DFT results

With r²SCAN, we obtain for V4Re in R-3m a real relative permittivity (n² − k²) at 633 nm of 1.6 and an ε<sub>2</sub> at 633 nm of 26.

With r2SCAN shifted to the HSE06 gap, we obtain for Bi25O38 in P1 a calculated E<sub>onset</sub> − E<sub>g</sub> of 0.86 eV, a threshold energy for direct absorption of 10 per micrometer of 4.12 eV, an optical absorption coefficient for vertical transitions at a wavelength of 589 nm of 0.00 per μm and a η<sub>max</sub> of an ideal 0.5 μm thick solar cell (direct transitions only) of 7.5 %.

Calculations on the magnesium–magnesium complex (Mg<sub>Ga</sub>–Mg<sub>Ga</sub>) in zinc-blende gallium phosphide with HSE06 yield a (1-/2-) thermodynamic transition level above the valence band edge of 0.37 eV and a (1-/2-) thermodynamic transition level below the conduction band edge of 1.87 eV.

Calculations on amorphous In<sub>2</sub>O<sub>3</sub>-SnO<sub>2</sub>-WO<sub>3</sub>-SiO<sub>2</sub> (molar ratio 23.5:42:22.2:12.3) with r2SCAN+rVV10 (remark: a learned potential made the glass) yield a harmonic phonon specific heat at 100 K of 0.161 kJ/(kg K), a harmonic phonon specific heat at 150 K of 0.233 kJ/(kg K), a harmonic phonon specific heat at 200 K of 0.289 kJ/(kg K), a harmonic phonon specific heat at 250 K of 0.332 kJ/(kg K), a harmonic phonon specific heat at 300 K of 0.364 kJ/(kg K) and a harmonic phonon specific heat at 400 K of 0.407 kJ/(kg K).

Calculations on SnP<sub>2</sub>S<sub>6</sub> in R3, no. 146 (on the r2SCAN+rVV10 structure) with r2SCAN with spin-orbit coupling yield a calculated bandgap energy of 1.58 eV. As measured, it has a band gap of 2.3 eV (layered rhombohedral R3, single crystal, UV-Vis-NIR transmission).

With PBEsol, we obtain for PtCoCu<sub>6</sub> in P4/mmm, no. 123 a density of states within about 0.2 eV of the Fermi energy of 0.797 states/eV per atom, a spin polarization ratio near the Fermi energy of -57.01 % and a largest atomic spin magnetic moment of 1.413 Bohr magnetons.

Calculations on Fe3Rh in Fm-3m with r²SCAN yield a magnetic moment of 2.40 Bohr magnetons per atom. As measured, Fe0.75Rh0.25 (alloy) has a saturation moment per atom of 2.39 μB (0 K).

With r²SCAN, we obtain for a (01-12)-oriented ZnPdF<sub>6</sub> surface in R-3, no. 148 (outermost layer F, subsurface 2 F) a surface energy σ of 0.41 J m⁻².

With r²SCAN, we obtain for the 119Sn Mössbauer spectrum of Sr3In3Sn2 in Cmcm a δ(Sn) relative to CaSnO<sub>3</sub> or SnO<sub>2</sub> of 2.02 mm/s, a Sn quadrupole splitting of 0.58 mm/s, a tin electric field gradient (V<sub>zz</sub>) of -6.47 ×10²¹ V/m² and a Sn-site field-gradient asymmetry parameter of 0.75.

Calculations on Fm-3m VN(100) on P-3m1 La2O3(0001) with r2SCAN+rVV10 (remark: this method failed a lab check: work of separation) yield a work of separation of 1.03 J m⁻².

With r²SCAN, we obtain for a dilute Mn solute in molybdenum phosphide (MoP) in P-6m2, no. 187 (remark: it replaces Mo; with a chemical potential of -1.16 eV for the replaced atom) an enthalpy of dissolution of the solute from its elemental form of -0.21 eV.

Calculations on MgCd<sub>3</sub>SeTe<sub>3</sub> in Pmm2, no. 25 with r²SCAN yield a lowest zone-center optical phonon frequency (negative if imaginary) of 32.55 1/cm, an average ε<sub>∞</sub> of 6.601 and a mean long-wavelength refractive index of 2.569.

With r²SCAN, we obtain for NbMnPd6 in P4/mmm (remark: metallic, and in good metals electrons carry most of the heat) a bulk/shear modulus ratio of 2.22, a longitudinal acoustic velocity of 5.21 km s⁻¹, a speed of sound (transverse waves) of 2.76 km s⁻¹, an average sound velocity of 3.09 km s⁻¹, a Debye temperature T<sub>D</sub> of 372 K and a minimum lattice contribution to the thermal conductivity of 0.98 W m⁻¹ K⁻¹.

Calculations on Ca<sub>5</sub>Pt<sub>2</sub>Bi in I4/mcm, no. 140 with r²SCAN yield an unscreened free-electron (Drude) plasma energy of 2.20 eV, a smallest principal Drude plasma energy ħω_p of 1.77 eV, a lowest plasmon energy of 10.85 eV, a solar absorptance of an opaque sample of 55 %, a daylight transmittance of a 10 nm film of 43 % and a hyperbolic window width of 0.00 eV.

Calculations on TlAg<sub>2</sub>RhBr<sub>6</sub> in R-3, no. 148 with r2SCAN+rVV10 yield a Tl 6s electron count per atom (filled states) of 1.9, a DOS-weighted average of E − E<sub>VBM</sub> over occupied Tl 6s states of -4.20 eV, a Tl 6p electron count per atom (filled states) of 0.9, an Ag 4d electron count per atom (filled states) of 9.9, a DOS-weighted average of E − E<sub>VBM</sub> over occupied Ag 4d states of -2.27 eV and a Rh 4d electron count per atom (filled states) of 7.8.

With r²SCAN, we obtain for MnPd<sub>3</sub>Cu<sub>2</sub> in P-3m1, no. 164 a fractional change in magnetic moment per fractional change in volume of 0.14 and a modulus of hydrostatic compression of 161 GPa.

Calculations on RbCeSe<sub>2</sub> in R-3m, no. 166 with r2SCAN+rVV10 yield a magnetic moment of 0.00 Bohr magnetons per atom.

Calculations on Lu4C7 in P21/c with r²SCAN yield a Lu 5d electron count per atom (filled states) of 1.8, a band center ε_5d − E<sub>F</sub> of occupied Lu states of -3.78 eV, a Lu 4f electron count per atom (filled states) of 14, a band center ε_4f − E<sub>F</sub> of occupied Lu states of -4.22 eV, a C 2p electron count per atom (filled states) of 3.2 and a band center ε_2p − E<sub>F</sub> of occupied C states of -4.33 eV.

Calculations on Mg<sub>2</sub>ZnMnO<sub>4</sub> in I-42m, no. 121 with r2SCAN+U yield a Néel temperature T<sub>N</sub> of 4.4 K, a mean-field estimate of the ordering temperature of 10 K, an asymptotic Curie temperature of -17 K, a total magnon bandwidth W<sub>mag</sub> of 1.2 meV, a maximum spin-wave velocity of 0.57 km s⁻¹ and a lowest magnon velocity of 0.11 km s⁻¹.

With r²SCAN, we obtain for LiPSeS<sub>2</sub> in C2/m, no. 12 an electron density-of-states effective mass of 1.9 mₑ, an effective density of states for electrons at T = 300 K of 6.6e+19 cm⁻³, a CB1–CB2 separation of 1.01 eV, a hole effective mass m<sub>h</sub>* of 1.1 mₑ, a hole DOS effective mass of 1.5 mₑ and an effective valence band density of states (300 K) of 4.8e+19 cm⁻³.

With r2SCAN with HSE06 band edges, we obtain for a nitrogen atom occupying an oxygen lattice site in melilite-type Ba<sub>2</sub>MgGe<sub>2</sub>O<sub>7</sub> (site 2c at 0 0.5 0.84) a (1+/0) thermodynamic transition level above the valence band edge of 0.89 eV, a (1+/0) thermodynamic transition level below the conduction band edge of 4.62 eV, a (0/1-) thermodynamic transition level above the valence band edge of 2.51 eV and a (0/1-) thermodynamic transition level below the conduction band edge of 3.01 eV.

With r2SCAN+rVV10, we obtain for Sr<sub>6</sub>TeSe<sub>2</sub>S<sub>3</sub> in C2/m, no. 12 a frequency of the highest phonon mode of 265 1/cm, a highest LO phonon frequency at Γ of 264 1/cm, a phonon band center of 136 1/cm, a θ<sub>D</sub> (from mean phonon frequency) of 260 K, a largest gap in the phonon spectrum of 0 1/cm and a zero-point energy of 25.2 meV per atom.

Calculations on NaLi<sub>2</sub>PdF<sub>8</sub> in P2/m, no. 10 with r²SCAN yield an E_above_hull of 43 meV per atom, a cohesive energy of the solid of 3.48 eV per atom and a density of 3.51 g/cm³.

Calculations on cubic lutetium thallium nitride (Lu3TlN) in Pm-3m, cubic with r²SCAN yield a wavelength at the reflectance minimum of 480 nm and a reflectivity at the bottom of the spectral dip of 46 %.

Calculations on YAgHfS<sub>4</sub> in Imma, no. 74 (at 300 K) with r²SCAN yield a phononic part of the thermal conductivity for heat flow along the crystallographic a axis of 2.2 W m⁻¹ K⁻¹, a lattice contribution to the b-axis thermal conductivity of 1.8 W m⁻¹ K⁻¹ and a LTC along the c-axis of 1.8 W m⁻¹ K⁻¹.

With r²SCAN, we obtain for VFeP in Pnma (remark: may be too low, without LO-TO splitting) a frequency of the highest phonon mode of 466 1/cm.

With r²SCAN, we obtain for bismuth antimonate (BiSbO<sub>4</sub>) in Cmcm, no. 63 a nearest-neighbour Sb–O distance of 1.91 angstrom and a nearest-neighbour Bi–O distance of 2.27 angstrom.

With r²SCAN, we obtain for Nb<sub>2</sub>VIr in Ama2, no. 40 an atomic volume of 15.9 A^3/atom.

Calculations on Hf<sub>6</sub>CNO in P312, no. 149 (-3% uniaxial strain along [1-100]) with r²SCAN yield a lowest zone-center optical phonon frequency (negative if imaginary) of 91.28 1/cm.

Calculations on NbS<sub>2</sub>Br<sub>2</sub> in C2/m, no. 12 with HSE06 with spin-orbit coupling yield a calculated bandgap energy of 2.33 eV.

Calculations on CaCo(SeO<sub>4</sub>)<sub>2</sub> in R-3, no. 148 with r2SCAN+U yield a C<sub>11</sub> of 123 GPa, a C<sub>12</sub> of 63.0 GPa, a C<sub>13</sub> of 39.5 GPa, a C<sub>33</sub> of 88.0 GPa, a C<sub>44</sub> of 31.6 GPa and a C<sub>14</sub> of 8.3 GPa.

Calculations on SrFe<sub>3</sub>Ge<sub>2</sub> in P6<sub>3</sub>/mmc, no. 194 with r²SCAN yield a fractional change in magnetic moment per fractional change in volume of 0.71 and a modulus of hydrostatic compression of 81.2 GPa.